Computed values

a CdO (100) (Fm3̄m)/La₂GeI₂ (0001) (R3̄m) junction was studied in r2SCAN+rVV10, where its W_sep equals 0.34 J/m², its shortest interatomic distance across the interface equals 3.34 Å and its interface dipole barrier equals 0.15 eV.

Within r2SCAN, ZnBeS2 (I-42d) is found to have an elastic shear modulus of 50 GPa and a modulus of elasticity in tension of 126 GPa.

Within r2SCAN, Hf(AsO₄)F (C2/m) (at a temperature of 600 K) is found to have a phonon thermal conductivity of 2.6 W/m-K, a k_L (no isotope scattering) of 2.6 W/m-K, a lattice thermal conductivity of a polycrystal with 100 nm grains of 2.2 W/m-K, a lattice contribution to the thermal diffusivity of 0.88 mm²/s, a constant-volume heat capacity of 2.93 MJ/(m³ K) and a heat-capacity-weighted anharmonic phonon linewidth as a percentage of frequency of 6.1.

MgGeN₂ (magnesium germanium nitride) (R3m) (+1% biaxial strain parallel to (101̄0)) was studied in r2SCAN, where its calculated E_gap equals 0.52 eV. Experiment gives MgGeN2 (Pna21) a band gap of 4.28 eV (film, optical transmittance).

NaFeAlH₆ (P312) was studied in r2SCAN, where its effective mass of holes in the a–b plane equals 7.0 mₑ and its hole eff. mass (c direction) equals 31 mₑ.

Within SG4, BaAsF (Cmcm) is found to have a formation energy of -2.31 eV/atom.

Ba₃Mn₂RuO₉ (R3m) was studied in r2SCAN+U, where its EFG tensor eigenvalue V_zz for Ru equals 17.5 ×10²¹ V/m², its quadrupole asymmetry parameter for ruthenium equals 0.28, its absolute value of eQV_zz/h at the ruthenium nucleus equals 194 MHz and its max. NQR freq. (Ru) equals 57.4 MHz.

Ba₂Ni₃Ga₅ (Ibam) was studied in r2SCAN, where its absorption cross section per unit volume of a small sphere in water from 400 to 700 nm equals 21 μm²/μm³ and its absorption cross section per unit volume of a small sphere in water from 700 to 1350 nm equals 6.0 μm²/μm³.

Within r2SCAN, CuMg₂(PO₄)₂ (P1̄) (at a temperature of 600 K) is found to have a median heat-carrier MFP of 18 nm, a median phonon group velocity (heat-carrying modes) of 3.3 km/s and a median relaxation time of heat-carrying phonons of 4.8 ps.

AuS2I (C2221) was studied in rev-vdW-DF2 (remark: doubtful), where its harmonic average of the effective mass of holes over crystal directions equals 1.512 mₑ.

Within RPBE, LuCo3B2 (P6/mmm) is found to have a m_spin(Co) of 0.00 μB.

V₂Ni₉As (P4/mmm) was studied in r2SCAN, where its Fermi-level DOS projected onto V 3d orbitals (per eV per V atom) equals 1.68, its Fermi-level DOS projected onto Ni 3d orbitals (per eV per Ni atom) equals 0.56, its Fermi-level DOS projected onto As 4s orbitals (per eV per As atom) equals 0.034 and its Fermi-level DOS projected onto As 4p orbitals (per eV per As atom) equals 0.58.

Bi₂FeO₆ (P2₁/m) was studied in r2SCAN, where its largest atomic magnetic moment equals 1.25 μB, its volume magnetization μ_0M equals 0.00 T and its energy by which FM order is favored over the best competing order equals -8 meV per magnetic atom.

Within r2SCAN, ordered Ge₀.₅Si₀.₅O₂ (I4̄) (at a temperature of 600 K) is found to have a phonon thermal conductivity of 4.2 W/m-K, a k_L (no isotope scattering) of 4.2 W/m-K, a lattice thermal conductivity of a polycrystal with 100 nm grains of 3.9 W/m-K, a lattice contribution to the thermal diffusivity of 1.8 mm²/s, a constant-volume heat capacity of 2.33 MJ/(m³ K) and a heat-capacity-weighted anharmonic phonon linewidth as a percentage of frequency of 4.5.

LaNiPdAl (R3m) was studied in r2SCAN, where its bandwidth of hyperbolic dispersion equals 0.00 eV and its average interband ε₂ between 800 and 2500 nm equals 27.

Mg₂PdBi₂ (Ibam) was studied in r2SCAN, where its electronic density of states at the Fermi level N(E_F) equals 0.42 per eV per atom.